With HSE06 hybrid DFT, we obtain for Cu1 In1 S2 [Pna21] a unit-cell edge length a of 6.811 angstrom, a b lattice parameter of 7.848 angstrom, a cell parameter along the c axis of 6.451 angstrom, a crystal density of 4.671 g/cm³, an average nearest-neighbor distance of 2.374 angstrom and a shortest interatomic contact of 2.339 angstrom. Measurements on Cu1 In1 S2 (chalcopyrite, I-42d) find a density of 4.75 g/cm³. With r2SCAN meta-GGA, we obtain for weberite-type La3TaO7 a unit-cell edge length a of 11.20 angstrom, a b lattice parameter of 7.579 angstrom, a cell parameter along the c axis of 7.778 angstrom, a crystal density of 7.140 g/cm³, an average nearest-neighbor distance of 2.160 angstrom and a shortest bond length from Ta to its first coordination sphere of 1.992 angstrom. With r2SCAN meta-GGA, we obtain for Rh2Pd7 [P-31m] a unit-cell edge length a of 4.753 angstrom and a cell parameter along the c axis of 6.731 angstrom. With r2SCAN meta-GGA, we obtain for Sr2MnO2Cl2 [I4/mmm] a unit-cell edge length a of 4.153 angstrom, a cell parameter along the c axis of 15.13 angstrom, a crystal density of 4.238 g/cm³, an average nearest-neighbor distance of 2.433 angstrom, a shortest bond length from Mn to its first coordination sphere of 2.076 angstrom and a maximum distance from Mn to its first-shell neighbors of 2.076 angstrom. In experiments on it, a = 4.092, c = 14.938 Å (150 K, neutron powder diffraction). Calculations on Nb3Si5C8 [P3m1] (at 6 GPa) with r2SCAN meta-GGA yield a unit-cell edge length a of 3.154 angstrom, a cell parameter along the c axis of 21.39 angstrom, a crystal density of 4.643 g/cm³, an average nearest-neighbor distance of 1.919 angstrom, a shortest bond length from Nb to its first coordination sphere of 2.016 angstrom and a maximum distance from Nb to its first-shell neighbors of 2.190 angstrom. Calculations on Al2 Co1 Ru1 [Cmmm] with r2SCAN meta-GGA yield a unit-cell edge length a of 5.793 angstrom, a b lattice parameter of 11.62 angstrom, a cell parameter along the c axis of 2.938 angstrom, a crystal density of 7.189 g/cm³ and an average nearest-neighbor distance of 2.497 angstrom. Calculations on a (110)-oriented film of Ru3 Ti5 (about 9 Å thick) with DFT (PBEsol) yield a unit-cell edge length a of 4.313 angstrom, a b lattice parameter of 12.55 angstrom, an average nearest-neighbor distance of 2.531 angstrom and a thickness excluding van der Waals radii of 6.457 angstrom. Calculations on Ge1 O6 Pb1 Ti2 [Fm-3m] (at 8 GPa) with r2SCAN meta-GGA yield a unit-cell edge length a of 7.703 angstrom, a crystal density of 6.852 g/cm³, an average nearest-neighbor distance of 2.085 angstrom and a Ge-site bond length averaged over the 12 nearest neighbours of 2.724 angstrom. Calculations on aluminum substituting for beryllium (AlBe) in Be1 Na1 P1 [P-6m2] (12.5% Al) with r2SCAN meta-GGA yield a unit-cell edge length a of 3.706 angstrom, a cell parameter along the c axis of 4.475 angstrom, an average distance from the dopant site to its 3 nearest neighbors of 2.261 angstrom and a relative change in volume per atom of 2.738 %. Calculations on 312 MAX phase Ti3GeC2 with vdW-DF2 yield a unit-cell edge length a of 3.163 angstrom and a cell parameter along the c axis of 18.157 angstrom. As measured, Ti3GeC2 (P63/mmc) has a = 3.077, c = 17.76 Å (Ti3SiC2 type). Calculations on In4N2PAs [P-42m] with r2SCAN meta-GGA yield a unit-cell edge length a of 5.510 angstrom and a cell parameter along the c axis of 5.480 angstrom. Calculations on tellurium substituting for niobium (TeNb) in 2H-NbSe2 (1 in 8) with r²SCAN+D3(BJ) yield a unit-cell edge length a of 3.516 angstrom, a cell parameter along the c axis of 12.85 angstrom, an average distance from the dopant site to its 6 nearest neighbors of 2.765 angstrom and a relative change in volume per atom of 3.108 %. Calculations on Hf3Zr2C2N3 [Cm] with r2SCAN meta-GGA yield a unit-cell edge length a of 5.635 angstrom, a b lattice parameter of 3.253 angstrom and a cell parameter along the c axis of 13.40 angstrom. Calculations on phi-AgIn2 [I4/mcm] with r2SCAN meta-GGA yield a unit-cell edge length a of 6.895 angstrom, a cell parameter along the c axis of 5.657 angstrom, a crystal density of 8.336 g/cm³ and an average nearest-neighbor distance of 2.921 angstrom. Experiment gives AgIn2 (I4/mcm) a = 6.883, c = 5.615 Å (CuAl2 type). Calculations on MgAuZn2Se4 [I-42m] with r2SCAN meta-GGA yield a unit-cell edge length a of 5.630 angstrom, a cell parameter along the c axis of 12.23 angstrom, a crystal density of 5.720 g/cm³, an average nearest-neighbor distance of 2.479 angstrom, a shortest bond length from Zn to its first coordination sphere of 2.447 angstrom and a maximum distance from Zn to its first-shell neighbors of 2.447 angstrom. With HSE06 hybrid DFT, we obtain for Mg1 Pb2 S2 Se1 [Immm] a unit-cell edge length a of 4.038 angstrom, a b lattice parameter of 5.843 angstrom, a cell parameter along the c axis of 12.42 angstrom, a crystal density of 6.596 g/cm³ and an average nearest-neighbor distance of 2.807 angstrom.